PBEsol, harmonic, at constant volume gives hexagonal TiTe (titanium telluride) (#187) (element: Te) a PBEsol harmonic phonon heat capacity CV at 298 K of 46.4 J/(mol K).
DFT (PBE) gives B1 NaH (at p = 12 GPa) a direction-averaged CLTE at room temperature of 10.58 10⁻⁶/K, a macroscopic Grüneisen parameter at room temperature of 0.894, a heat capacity Cp at room temperature of 28.74 J/(mol K) and an entropy at 298.15 K of 29.10 J/(mol K). In the lab, NaH (Fm-3m) at ambient pressure shows a linear thermal expansion coefficient of 64 10⁻⁶/K (300 to 673 K), a heat capacity of 36.39 J/(mol K) (298 K) and a standard entropy of 40.02 J/(mol K) (298 K).
a learned potential, quasi-harmonic to first order, at constant pressure, on a structure that the potential relaxed and DFT didn't predicts that zincblende MgSe has a heat capacity at constant pressure at 300 K by a learned potential of 45.8 J/(mol K). In the lab, MgSe (rock salt, Fm-3m) shows a heat capacity of 47.98 J/(mol K) (298 K).
PET-OMAD-S (machine-learned potential) gives trigonal HgAs2O6 (#162) a lowest zone-center optical phonon frequency (negative if imaginary) of 103.0 cm-1, a direction-averaged CLTE at room temperature of 7.108 10⁻⁶/K, a macroscopic Grüneisen parameter at room temperature of 1.003, a heat capacity Cp at room temperature of 164.34 J/(mol K) and an entropy at 298.15 K of 171.63 J/(mol K).
PBEsol, quasi-harmonic to first order, at constant pressure, with the electrons' part, if any predicts that YbCdSn (P-62m) has a constant-pressure heat capacity at room temperature calculated with PBEsol of 76.8 J/(mol K).
DFT (PBEsol) predicts that fcc Ag has a direction-averaged CLTE at room temperature of 16.86 10⁻⁶/K, a macroscopic Grüneisen parameter at room temperature of 2.447, a heat capacity Cp at room temperature of 25.33 J/(mol K) and an entropy at 298.15 K of 41.33 J/(mol K). Experimentally, Ag (Fm-3m) has a linear thermal expansion coefficient of 18.9 10⁻⁶/K (fcc, 298 K), a Grüneisen parameter of 2.355 (derived from tabulated expansion, bulk modulus, density and specific heat), a heat capacity of 25.9 J/(mol K) (293 K, approximate) and a standard entropy of 42.55 J/(mol K) (native silver, 298 K).
r2SCAN, harmonic gives Ba2BiScO6 (Fm-3m) an upper-to-lower edge frequency ratio of the lowest phonon band gap (r2SCAN, 1 if no gap) of 1.19, a ZPVE (r²SCAN) of 51.4 meV atom⁻¹, a vibrational entropy S_vib at 298 K (r2SCAN) of 256 J/(mol K) and a wavenumber of the octahedral tilting mode at the r2SCAN level (negative when imaginary) of 35 cm-1.
a learned potential, harmonic, on a structure that the potential relaxed and DFT didn't gives monoclinic AlLiSi3O8 (#7) (element: Li) a first phononic band gap edge ratio from a machine-learned interatomic potential (upper/lower, 1 when there is no gap) of 1.09, a zero-point energy from a machine-learned potential of 99.2 meV atom⁻¹, a MLIP vibrational entropy S_vib at 298 K of 181 J/(mol K), a centroid of the Li partial VDOS from a machine-learned force field (MLFF) of 262 cm-1 and a √⟨u²⟩ per Cartesian direction for Li at T = 298 K (machine-learned force field) of 0.159 Å.
DFT (PBEsol) predicts that Mo (Im-3m) has a direction-averaged CLTE at room temperature of 4.980 10⁻⁶/K, a macroscopic Grüneisen parameter at room temperature of 1.643, a heat capacity Cp at room temperature of 23.79 J/(mol K) and an entropy at 298.15 K of 28.83 J/(mol K). In experiments on it, the linear thermal expansion coefficient is 5.1 10⁻⁶/K (298 to 373 K), the Grüneisen parameter is 1.6 (bcc, 293 K), the heat capacity is 24.06 J/(mol K) (bcc, 298.15 K) and the standard entropy is 28.7 J/(mol K) (298.15 K, evaluated compilation).
PET-OMAD-S (machine-learned potential) gives corundum-type Ga2O3 a lowest zone-center optical phonon frequency (negative if imaginary) of 145.1 cm-1, a direction-averaged CLTE at room temperature of 7.347 10⁻⁶/K, a macroscopic Grüneisen parameter at room temperature of 1.435, a heat capacity Cp at room temperature of 95.35 J/(mol K) and an entropy at 298.15 K of 85.00 J/(mol K). When Ga2O3 (R-3c) is measured, the linear thermal expansion coefficient is 9.347 10⁻⁶/K (along c, 273 K, constant). When Ga2O3 (β, C2/m) is measured, the heat capacity is 22 cal/(mol K) (298 K). When Ga2O3 (β, monoclinic, C2/m) is measured, the standard entropy is 85 J/(mol K).
DFT (PBEsol) gives tetragonal Cd2HgSe3 (cadmium mercury selenide) (#119) a lowest zone-center optical phonon frequency (negative if imaginary) of 26.87 cm-1, a direction-averaged CLTE at room temperature of 3.774 10⁻⁶/K, a macroscopic Grüneisen parameter at room temperature of 0.418, a heat capacity Cp at room temperature of 145.02 J/(mol K) and an entropy at 298.15 K of 272.28 J/(mol K).
PET-OMAD-S (machine-learned potential) gives layered LiCoO2 (R-3m) an entropy at 298.15 K of 53.08 J/(mol K). In the lab, it shows a standard entropy of 52.44 J/(mol K) (298.15 K, adiabatic calorimetry).